Measured properties

[measured] Fe21Mo2C6 (Cr23C6 type, Fm-3m, Z = 4, approximate composition): volume of the unit cell = 1201 Å³
[measured] Eu2TiO5 (Pnma, 32 atoms per cell, diffraction): volume of the unit cell = 449.7 Å³
[measured] C9H8O2S (P21, 40 atoms per cell, 293 K, diffraction): volume of the unit cell = 437.9 Å³
[measured] CeMg3 (cubic, Fm-3m, Z = 4): volume of the unit cell = 400.8 Å³
[measured] K (bcc, Im-3m, 2 atoms per cell): volume of the unit cell = 151.4 Å³
[measured] Pd2Mo3N (P4132, Z = 4, powder, X-ray diffraction): volume of the unit cell = 316.9 Å³
[measured] BaYCo2O5 (Pmma, Z = 2, diffraction): volume of the unit cell = 225.4 Å³
[measured] LuAgSn (P-62m, 9 atoms per cell, polycrystal, X-ray diffraction): volume of the unit cell = 200.7 Å³
[measured] H7C6NO (Pbca, 120 atoms per cell, 200 K, diffraction): volume of the unit cell = 1117 Å³
[measured] K2PdCl6 (K2PtCl6 type, Fm-3m, Z = 4): volume of the unit cell = 895.1 Å³
[measured] ZnPH4C3N2O4 (Pbca, Z = 8, 296 K, diffraction): volume of the unit cell = 1292 Å³
[measured] Th6Mg23 (Th6Mn23 type, Fm-3m, 116 atoms per cell): volume of the unit cell = 2906 Å³
[measured] AcOBr (PbFCl type, P4/nmm, Z = 2, X-ray diffraction): volume of the unit cell = 134.9 Å³
[measured] LiAl2Rh (Fm-3m, Z = 4, diffraction): volume of the unit cell = 213.5 Å³
[measured] BaHo2ZnO5 (Pnma, 36 atoms per cell, powder X-ray Rietveld refinement): volume of the unit cell = 498.5 Å³
[measured] GePb2S4 (P21/c, 28 atoms per cell, diffraction): volume of the unit cell = 706.2 Å³
[measured] ZrO2 (P42/nmc, Z = 2, diffraction): volume of the unit cell = 66.95 Å³
[measured] WFe2 (MgZn2 type (C14), P63/mmc, Z = 4): volume of the unit cell = 149.2 Å³
[measured] ErRh4B4 (CeCo4B4 type, P42/nmc, Z = 2): volume of the unit cell = 206.5 Å³
[measured] Fe3N (P6322, Z = 2): volume of the unit cell = 83.71 Å³
[measured] YCrB4 (Pbam, Z = 4, powder X-ray diffraction): volume of the unit cell = 235.6 Å³
[measured] Mn2NiGa (cubic austenite, F-43m, Z = 4): volume of the unit cell = 205.4 Å³
[measured] RbAg3Te2 (C2/m, 24 atoms per cell, diffraction): volume of the unit cell = 683.2 Å³
[measured] RbBe4B3O9 (Pnma, Z = 4, 295 K, diffraction): volume of the unit cell = 709.6 Å³
[measured] AmAs (NaCl type, Fm-3m, 8 atoms per cell): volume of the unit cell = 202.9 Å³
[measured] Fe3P (tetragonal, I-4, Z = 8): volume of the unit cell = 368.5 Å³
[measured] Co3B7BrO13 (Pca21, 96 atoms per cell, diffraction): volume of the unit cell = 888.8 Å³
[measured] NbC (fcc, Fm-3m, 8 atoms per cell): volume of the unit cell = 88.72 Å³
[measured] CH4O2N5 (P21/c, 48 atoms per cell, 173 K, diffraction): volume of the unit cell = 409.6 Å³
[measured] K3Nb3Si2O13 (P-62m, 42 atoms per cell, diffraction): volume of the unit cell = 568.1 Å³
[measured] Co3BO5 (Pbam, 36 atoms per cell, diffraction): volume of the unit cell = 330.3 Å³
[measured] TaS2 (2H, P63/mmc, 6 atoms per cell, powder, X-ray diffraction): volume of the unit cell = 114.8 Å³